First-principles data

Formula & Space group & Case & Theory & Remark & Result & lab value \\
\hline
VO & Amm2 & - & r2SCAN+U+rVV10 & - & density ρ 5.61 g/cm³; decomposition energy (negative if stable) 25 meV atom⁻¹ & VO (rock-salt, Fm-3m): density 5.758 g/cm³ (287 K) \\
trigonal potassium hexafluoroplatinate (K2PtF6) & P-3m1 & - & PBE & - & magnetic moment 0.00 μB per atom & - \\
hexagonal TlScSe2 & P63/mmc & - & HSE06+D3 & - & calculated E_gap 0.99 eV & - \\
monoclinic NiAsP & Cc & - & HSE06 & - & calculated E_gap 1.21 eV & - \\
orthorhombic Y2Mn2O5N & Pmn21 & - & r²SCAN & - & maximum local magnetic moment 2.80 Bohr magnetons; net magnetization 0.00 T; abs(P(E_F)) 0.0 %; energy by which FM order is favored over the best competing order -25 meV per magnetic atom & - \\
trigonal EuMn2As2 & P-3m1 & - & r²SCAN & the magnetic order is undecided & magnetic moment 1.40 μB per atom & - \\
tetragonal B4PAsSb2 & I-42m & - & PET-OMat-S+D3(BJ) (machine-learned potential) & - & lowest Γ-point phonon frequency excluding acoustic modes (imaginary reported as negative) 165.5 cm⁻¹ & - \\
monoclinic CsRbCu2Se2 & P21/m & - & HSE06 & - & calculated smallest valence-to-conduction band separation at the same k-point 2.62 eV & - \\
orthorhombic nickel monoboride (NiB) & Cmcm & under biaxial strain of -1.2% in the (100) plane & LDA & - & DOS near E_F (about ±0.2 eV) 0.279 states/eV per atom; mean Fermi speed 4.482 10⁵ m/s; elastic strain energy 2.997 meV atom⁻¹; avg. in-plane stress (+ = tension) -5.399 GPa & - \\
B2 RuGa & Pm-3m & at 4.5 GPa & r²SCAN & - & cell volume per atom 13.2 Å³ per atom & RuGa (Pm-3m) at ambient pressure: volume 13.64 Å³/atom (diffraction) \\
tetragonal LaAgSb2 & P4/nmm & - & PBEsol & - & a 4.378 Å; lattice constant c 10.65 Å; density ρ 7.981 g/cm³; mean nearest-neighbor separation 3.004 Å & a = 4.394, c = 10.868 Å (tetragonal layered, single crystal, 240 K, single-crystal X-ray diffraction) \\
tetragonal SrCaIrH5 & P4/nmm & - & r²SCAN & - & cell volume per atom 12.8 Å³ per atom & - \\
rhombohedral Li5H4F & R3m & - & r²SCAN & - & high-frequency dielectric constant 2.73; frequency of the lowest Γ-point optical mode 113 cm⁻¹; highest optical phonon frequency for q → 0 including the nonanalytic term 1166 cm⁻¹; average frequency ω_avg of the polar lattice vibrations 537 cm⁻¹ & - \\
monoclinic AuGaBr4 & C2/m & - & GW (G₀W₀@PBE) & - & calculated E_gap 3.01 eV & - \\
CsCl-type LaCd & Pm-3m & - & LDA & - & elastic stiffness c44 37.16 GPa; ν_H 0.355 & - \\
rhombohedral K2Ti(BO3)2 & R-3m & - & HSE06 & - & cell volume per atom 12.0 Å³ per atom & - \\